Calculations on a copper (100) (Fm-3m)/Ga2AsP (001) (P-4m2) [zincblende (100)] junction with r²SCAN+rVV10 (remark: this method failed a lab check: work of separation) yield a work of separation of 1.90 J/m².
Calculations on monoclinic In3AuCa2 [Cm, monoclinic] with r2SCAN yield a resistivity ρ at 300 K of 25.3 micro-ohm cm.
Calculations on rhombohedral ScSbPo3 [R3m, rhombohedral] (temperature: 300, mass of: Po, mass: 127.6) with Boltzmann equation in r²SCAN+rVV10, with Po's mass set to 127.6 yield a Tr(κ_ph)/3 at T = 300 K from the phonon Boltzmann equation at the r2SCAN level, with one atomic species assigned a different mass of 2.29 W/m-K, a largest eigenvalue of κ_lat (r2SCAN, phonon BTE, T = 300 K, one element's mass altered) of 2.85 W/m-K, a minimum over directions of the lattice thermal conductivity κ_l at 300 K from r2SCAN Boltzmann transport with mass substitution on one element of 1.15 W/m-K, a κ_L,max/κ_L,min at 300 K (r²SCAN, BTE, mass of one element modified) of 2.47, an isotopically pure average lattice thermal conductivity at 300 K (r2SCAN, BTE, one element's mass changed) of 2.29 W/m-K and an average phonon linewidth-to-frequency ratio at 300 K from the r2SCAN Boltzmann transport equation with the mass of one element modified of 1.74 %.
With AM05, we obtain for zinc-blende BeO a calculated minimum direct band gap of 7.557 eV. In experiments on BeO (wurtzite, P63mc), the band gap is 10.6 eV.
With r2SCAN, we obtain for the (10-1) surface of SrMgB2O5 [P21/c] (ending in O over half a plane of B4O4, O, O and Mg, from the bulk band edges) a CBM depth below vacuum of 1.59 eV.
With r2SCAN, we obtain for orthorhombic Hf2CaSrO6 [Pmc2_1, orthorhombic] (remark: signs depend on the cell's orientation) a piezoelectric constant d15 of -1.8 pC/N, a piezoelectric constant d24 of -2.5 pC/N, a piezoelectric constant d31 of -1.1 pC/N, a piezoelectric constant d32 of 0.5 pC/N and a piezoelectric constant d33 of 0.5 pC/N.
Calculations on a (100)-oriented cubic perovskite SrCsF3 surface (outermost layer CsF, subsurface SrF2, from the bulk band edges) with r2SCAN yield a CBM depth below vacuum of 0.11 eV.
With r2SCAN, we obtain for a neutral Si monovacancy (V_Si) in beta-Y2Si2O7 (silicon-rich environment) a net moment change of 0.0 μB.
Calculations on rhombohedral GeC [R3m, rhombohedral] (at the lattice parameters of SiC) with r2SCAN yield a conduction-band effective mass of 0.39 m_0.
With r2SCAN, we obtain for tetragonal Pd31IrLa16B32C16 [I-42m, tetragonal] an average volume per atom of 13.4 A^3/atom.
Calculations on monoclinic Re4Sr7O19 [C2/m, monoclinic] with r2SCAN yield an energy offset ΔE to the next same-spin valence band of 0.01 eV.
Calculations on BaSrSbCl [R3m] with PET-MAD-S 1.6 (machine-learned potential) yield an enthalpy of formation of -1.88 eV per atom.
With r2SCAN, we obtain for orthorhombic AuY3O [Cmcm, orthorhombic] an average Bader volume of Y of 17.7 Å³, an average Bader volume of Au of 37.3 Å³ and an average Bader volume of O of 14.2 Å³.
With r2SCAN, we obtain for orthorhombic MnCaAs2 [Fmm2, orthorhombic] a total magnetic moment per atom of 0.00 μB/atom.
Calculations on a silicon (100) (Fd-3m)/silicon nitride (10-10) (P6_3/m) junction, fit 2 with r²SCAN+rVV10 yield a work of separation of 2.69 J/m², a minimum distance across the interface d_min of 1.82 Å and an interface dipole potential of 0.0359 eV.
With HSE06, we obtain for triclinic MgS2O7 [P-1, triclinic] a total magnetic moment per atom of 0.00 μB/atom.